Calculated properties

cubic YCu in Pm-3m, #221 was studied in PBEsol, where its directionally averaged linear coefficient of thermal expansion (CTE) at 300 K equals 12.96 ×10⁻⁶ K⁻¹, its Grüneisen constant γ at 300 K equals 1.481, its C$_p$ at 300 K equals 50.36 J/(mol K) and its S at 298.15 K equals 86.00 J/(mol K).

Within PBE, B1 CaS (at p = 4 GPa) is found to have a directionally averaged linear coefficient of thermal expansion (CTE) at 300 K of 10.81 ×10⁻⁶ K⁻¹, a Grüneisen constant γ at 300 K of 1.372, a C$_p$ at 300 K of 46.18 J/(mol K) and a S at 298.15 K of 53.62 J/(mol K). When CaS (Fm-3m) at ambient pressure is measured, the linear thermal expansion coefficient is 13.4 10⁻⁶/K (295 to 723.15 K, high-temperature X-ray powder diffraction), the heat capacity is 47.4 J/(mol K) (single crystal, 298 K) and the standard entropy is 13.5 cal/(mol K) (crystalline solid, 298.15 K, low-temperature calorimetry).

Within PBEsol, rock-salt SnTe in Fm-3m is found to have a directionally averaged linear coefficient of thermal expansion (CTE) at 300 K of 18.73 ×10⁻⁶ K⁻¹, a Grüneisen constant γ at 300 K of 2.105, a C$_p$ at 300 K of 50.96 J/(mol K) and a S at 298.15 K of 100.26 J/(mol K). In the lab, SnTe (Fm-3m) shows a linear thermal expansion coefficient of 21 10⁻⁶/K (cubic, 270 K), a heat capacity of 12 cal/(mol K) (NaCl type, 300 K) and a standard entropy of 103 J/(mol K) (cubic).

Within PET-OMAD-S (machine-learned potential), cubic LuTi$_3$N$_4$ in Pm-3m, #221 is found to have a directionally averaged linear coefficient of thermal expansion (CTE) at 300 K of 5.639 ×10⁻⁶ K⁻¹, a Grüneisen constant γ at 300 K of 1.288, a C$_p$ at 300 K of 154.72 J/(mol K) and a S at 298.15 K of 140.88 J/(mol K).

Ag3Pb in Pm-3m was studied in PBEsol, where its directionally averaged linear coefficient of thermal expansion (CTE) at 300 K equals 24.34 ×10⁻⁶ K⁻¹, its Grüneisen constant γ at 300 K equals 2.977, its C$_p$ at 300 K equals 105.56 J/(mol K) and its S at 298.15 K equals 201.52 J/(mol K).

Within PET-OMAD-S (machine-learned potential), face-centered cubic Au (at p = 1.5 GPa) is found to have a directionally averaged linear coefficient of thermal expansion (CTE) at 300 K of 15.99 ×10⁻⁶ K⁻¹, a Grüneisen constant γ at 300 K of 3.328, a C$_p$ at 300 K of 25.68 J/(mol K) and a S at 298.15 K of 47.73 J/(mol K). Experimentally, Au (Fm-3m) at ambient pressure has a heat capacity of 25.4 J/(mol K) (293 K). Experimentally, Au (fcc, Fm-3m) at ambient pressure has a linear thermal expansion coefficient of 14.16 10⁻⁶/K, a Grüneisen parameter of 3.03 and a standard entropy of 47.4 J/(mol K) (298 K).

Within PBEsol, CsCl-type NiBe is found to have a directionally averaged linear coefficient of thermal expansion (CTE) at 300 K of 9.895 ×10⁻⁶ K⁻¹, a Grüneisen constant γ at 300 K of 1.544, a C$_p$ at 300 K of 39.90 J/(mol K) and a S at 298.15 K of 36.24 J/(mol K).

Within PBEsol, rock salt CsCl in Fm-3m, #225 is found to have a directionally averaged linear coefficient of thermal expansion (CTE) at 300 K of 36.62 ×10⁻⁶ K⁻¹, a Grüneisen constant γ at 300 K of 1.632, a C$_p$ at 300 K of 51.86 J/(mol K) and a S at 298.15 K of 104.82 J/(mol K). When CsCl (CsCl structure, Pm-3m) is measured, the Grüneisen parameter is 1.98 (low-temperature limit (T to 0 K)). When CsCl (Pm-3m) is measured, the linear thermal expansion coefficient is 46 10⁻⁶/K and the heat capacity is 52.44 J/(mol K) (298 K). When CsCl (α, cubic) is measured, the standard entropy is 101 J/(mol K).

Within PET-OMAD-S (machine-learned potential), orthorhombic LaRu$_2$Si$_2$ in Fmmm, #69 is found to have a directionally averaged linear coefficient of thermal expansion (CTE) at 300 K of 6.894 ×10⁻⁶ K⁻¹, a Grüneisen constant γ at 300 K of 1.195, a C$_p$ at 300 K of 112.35 J/(mol K) and a S at 298.15 K of 141.20 J/(mol K).

cubic YSc$_3$Sb$_4$ in Pm-3m, #221 was studied in PBEsol, where its directionally averaged linear coefficient of thermal expansion (CTE) at 300 K equals 11.11 ×10⁻⁶ K⁻¹, its Grüneisen constant γ at 300 K equals 1.490, its C$_p$ at 300 K equals 193.52 J/(mol K) and its S at 298.15 K equals 291.20 J/(mol K).

Within PET-OMAD-S (machine-learned potential), rock salt NaBr (at p = 4 GPa) is found to have a directionally averaged linear coefficient of thermal expansion (CTE) at 300 K of 22.99 ×10⁻⁶ K⁻¹, a Grüneisen constant γ at 300 K of 1.519, a C$_p$ at 300 K of 49.32 J/(mol K) and a S at 298.15 K of 76.46 J/(mol K). Experimentally, NaBr (B1, Fm-3m) at ambient pressure has a standard entropy of 86.82 J/(mol K) (298 K). Experimentally, NaBr (Fm-3m) at ambient pressure has a heat capacity of 51.4 J/(mol K) (298 K). Experimentally, NaBr (NaCl structure, Fm-3m) at ambient pressure has a linear thermal expansion coefficient of 41.7 10⁻⁶/K (283 K, dilatometer). Experimentally, NaBr (rock salt, Fm-3m) at ambient pressure has a Grüneisen parameter of 1.697 (298 K).

zinc blende GaSb in F-43m, #216 was studied in PBEsol, where its directionally averaged linear coefficient of thermal expansion (CTE) at 300 K equals 6.408 ×10⁻⁶ K⁻¹, its Grüneisen constant γ at 300 K equals 0.724, its C$_p$ at 300 K equals 47.78 J/(mol K) and its S at 298.15 K equals 77.46 J/(mol K). Experimentally, GaSb (F-43m) has a linear thermal expansion coefficient of 6.9 10⁻⁶/K (zincblende, 300 K), a Grüneisen parameter of 0.75 (high-temperature value, thermal expansion), a heat capacity of 11.6 cal/(mol K) (298 K, calorimetry) and a standard entropy of 77.36 J/(mol K) (298 K).